Computed values

Measurements on PdF2 (phase not stated) find a density of 5.76 g/cm³. When PdF2 in Pa-3 is calculated with HSE06, the theoretical least direct gap is 3.14 eV and the density is 6.24 g/cm³.
When MnCoCa2O5 in Pnma is calculated with r²SCAN+U, the formation energy is -2.4 eV per atom.
Experiment gives ZnO (P63mc) a volume of 11.80 Å³/atom (diffraction). When zinc monoxide in F-43m is calculated with PBE, the volume is 12 Å³ per atom.
When Y2Pm2S3F2 in R-3m is calculated with r²SCAN+rVV10, the density is 5.73 g/cm³ and the states at Fermi level is 0.376 per eV per atom.
When TiPbBa2O6 in Fm-3m is calculated with HSE06, the theoretical least direct gap is 3.00 eV.
When tantalum(IV) carbide in P-62m is calculated with r2SCAN, the density of states within about 0.4 eV of the Fermi level is 0.498 states/eV per atom.
When magnesium disulfate in P-1 is calculated with PBE, the density is 2.35 g/cm³, the energy above competing phases is 8 meV/atom and the cohesive energy is 4.58 eV/atom.
We ran PBEsol on Sc2ZrAlC2 in P63/mmc and found that its net magnetic moment is 0.0 μB per atom.
When rock-salt zirconium(III) nitride in Fm-3m ((001) in-plane biaxial strain of -1%) is calculated with PBEsol, the lowest optical phonon at the zone centre (negative if imaginary) is 489.8 cm⁻¹.
We ran DD-r²SCANH with spin-orbit coupling on TiPbBaO4 in P2_1 and found that its theoretical band gap is 5.0 eV.
We ran PBEsol+DMFT at 600 K on VCoPb2O5 in Pnma (double counting: following, kelvin: 600) and found that its magnetic ions' share of the states at the poorer edge of that gap is 0.0 %.
When Ca2BiO6As in Cmcm is calculated with r2SCAN, the density is 4.67 g/cm³ and the cohesive energy is 4.89 eV/atom.
We ran PBEsol on Ga on the Si site (GaSi) in sinoite (disilicon dinitride oxide) (substitution level 1/12) (remark: doubtful) and found that its net spin moment of the cell is 0.260 μB and its largest spin moment on one atom is 0.030 μB.
When CuThSi in P6_3/mmc is calculated with r2SCAN, the largest atomic moment is 0.15 μB, the magnetisation is 0.09 T, the size of the spin polarisation at Fermi level is 51 % and the lead of parallel spins over the best other order is 10 meV per magnetic atom.
When Am2O2(CN2) in P-3m1 is calculated with r2SCAN, the density is 8.71 g/cm³, the energy above competing phases is -64 meV/atom and the cohesive energy is 5.86 eV/atom.
When K2RbCsO2 in Pmn2_1 is calculated with r2SCAN, the density is 4.01 g/cm³, the energy above competing phases is 28 meV/atom and the cohesive energy is 2.57 eV/atom.
When Ca2HgO3 in R-3m (temperature: 300) is calculated with Boltzmann equation in PET-MAD (on a structure that the potential relaxed and DFT didn't), the mean lattice thermal conductivity at 300 K by the Boltzmann equation in a learned potential is 9.20 W/(m K), the lattice thermal conductivity in its best direction at 300 K by the Boltzmann equation in a learned potential is 10.90 W/(m K), the lattice thermal conductivity in its worst direction at 300 K by the Boltzmann equation in a learned potential is 8.30 W/(m K), the ratio of the best direction's lattice thermal conductivity to the worst's at 300 K by the Boltzmann equation in a learned potential is 1.31, the mean lattice thermal conductivity with one isotope of each element at 300 K by the Boltzmann equation in a learned potential is 9.30 W/(m K) and the mean width of the phonons, as a share of their frequency, at 300 K by the Boltzmann equation in a learned potential is 2.2 %.
Measurements on CaO (Fm-3m) find a volume of 13.94 Å³/atom (298 K, diffraction). When burnt lime is calculated with PBEsol, the volume is 14 Å³ per atom.
When nickel metasilicate in R-3 is calculated with r²SCAN+U, the largest atomic moment is 1.69 μB, the magnetisation is 0.00 T and the lead of parallel spins over the best other order is -3 meV per magnetic atom.
When the (0 0 1) surface of iron(III) titanate in Cmcm (5.1 Å thick film) is calculated with PBE (remark: not the ground state), the largest spin moment on one atom is 2.669 μB.
When TlK2As5S9 in P1 is calculated with r²SCAN+rVV10, the density is 3.48 g/cm³, the energy above competing phases is 39 meV/atom and the cohesive energy is 3.23 eV/atom.
When alpha-trisilicon tetranitride (-3% biaxial (0001) strain at constant perpendicular cell length) is calculated with GFN1-xTB (tight binding) (remark: doubtful), the hole mass (harmonic mean over directions) is 2.605 m_e.
We ran MACE-MPA-0 (machine-learned potential) on Nb in Fm-3m and found that its energy relative to the bcc structure is 297.7 meV/atom.
When AuCu3-type Pd3Sc is calculated with rev-vdW-DF2 (remark: without LO-TO splitting), the highest zone-center phonon frequency is 213 cm⁻¹.
We ran PBE on Al in the face-centred cubic structure and found that its mean surface energy is 0.894 J/m².
We ran r2SCAN on PaSbO4 in I4_1/amd and found that its density is 8.74 g/cm³ and its cohesive energy is 6.09 eV/atom.
We ran r²SCAN+U on V4LiO8 in Cc and found that its density is 4.61 g/cm³ and its energy above competing phases is 67 meV/atom.
When Pt5SbTe4 in R3m is calculated with r2SCAN, the formation energy is -0.4 eV per atom.
We ran PBE0 on a neutral Se monovacancy (VSe) (site 2 of 2) in Cd4SSe2Te in P3m1 (simulation box of 32 atoms) and found that its theoretical widest gap near the Fermi level is 1.981 eV and its theoretical gap between filled and empty levels is 1.981 eV.
When ZrF2 in I4/mmm is calculated with LDA, the volume is 12 Å³ per atom.
When a 2D slab of W2S3Te in Pmc2_1 (N = 2 layers) is calculated with PBE+D3(BJ), the cleavage energy is 0.6 J/m².
When GaInSe2 in R3m is calculated with r2SCAN, the theoretical band gap is 1.0 eV.